Simulation summary

orthorhombic CsGeB₃O₇ [Pna2₁] / HSE06+D3 / calculated least direct gap: 6.82 eV [experimental value: band gap = 5.76 eV]
monoclinic Mn₂SnS₆ [C2/m] / HSE06 / calculated least direct gap: 1.22 eV / calculated band gap with spin-orbit coupling: 1.00 eV
beta-HgO₂ / HSE06 / calculated least direct gap: 2.15 eV / calculated band gap with spin-orbit coupling: 1.72 eV / calculated least direct gap with spin-orbit coupling: 2.07 eV
monoclinic MgMoO₄ [C2/c] / r2SCAN+rVV10 / calculated least direct gap: 3.37 eV [experimental value: MgMoO4 (C2/m): band gap = 4.97 eV (single crystal, optical absorption edge)]
NaAg2SbCl6 [R3] / HSE06 / calculated least direct gap: 4.21 eV / calculated band gap with spin-orbit coupling: 3.92 eV / calculated least direct gap with spin-orbit coupling: 4.02 eV
kesterite Cu₂ZnSnS₄ / HSE06+D3 / calculated least direct gap: 1.54 eV / calculated band gap with spin-orbit coupling: 1.54 eV / density: 4.71 g/cm³ / energy above competing phases: -19 meV/atom [experimental value: density = 4.404 g/cm³ (single crystal)]
monoclinic Te₈Se [C2] / HSE06 / calculated least direct gap: 1.01 eV
Fr2KGa9 [I-4m2] / r2SCAN / calculated least direct gap: 0.53 eV / calculated band gap with spin-orbit coupling: 0.33 eV / calculated least direct gap with spin-orbit coupling: 0.51 eV
monoclinic Zn(H₂PO₄)₂·2H₂O [P2₁/c] / HSE06 / calculated least direct gap: 7.09 eV / calculated band gap with spin-orbit coupling: 7.04 eV
Tl2MnNp2S6 [C2/m] / HSE06 / calculated least direct gap: 2.03 eV
orthorhombic AgHgBr₃ [Pmn2₁] / HSE06 / calculated least direct gap: 2.03 eV
K2Ag2GeSe4 [Fddd] / HSE06 / calculated least direct gap: 2.11 eV
orthorhombic TaTe₂ [Fmm2] / HSE06 / calculated least direct gap: 0.28 eV
Mn2ZnAs2 [Ibam] / HSE06 / calculated least direct gap: 1.80 eV
trigonal SrCd₂As₂ [P-3m1] / HSE06 / calculated least direct gap: 0.87 eV / calculated band gap with spin-orbit coupling: 0.76 eV
Si2BAs [I-42d] / HSE06 / calculated least direct gap: 0.63 eV / calculated band gap with spin-orbit coupling: 0.58 eV / calculated least direct gap with spin-orbit coupling: 0.58 eV
trigonal BaMgRu₂O₈ [P-3] / r2SCAN / calculated least direct gap: 1.30 eV
monoclinic CaAlSiO₄F [C2/c] / r2SCAN / calculated least direct gap: 6.18 eV
ThSn2O6 [C2/m] / HSE06 / calculated least direct gap: 4.60 eV / calculated band gap with spin-orbit coupling: 4.39 eV
orthorhombic Ag₂SeO₄ [Fddd] / HSE06 / calculated least direct gap: 2.07 eV / calculated band gap with spin-orbit coupling: 2.05 eV
orthorhombic MnScAlS₄ [Imma] / HSE06 / calculated least direct gap: 1.28 eV
BaBe2VF8 [R-3] / HSE06 / calculated least direct gap: 4.71 eV
monoclinic MgZn₂SeO₆ [C2/c] / HSE06 / calculated least direct gap: 3.54 eV / calculated band gap with spin-orbit coupling: 3.51 eV
CsDyZnTe3 [Cmcm], on the r2SCAN+rVV10 structure / an optimally tuned hybrid (remark: 4f levels left out) / calculated least direct gap: 2.66 eV [experimental value: band gap = 2.12 eV (approximate value)]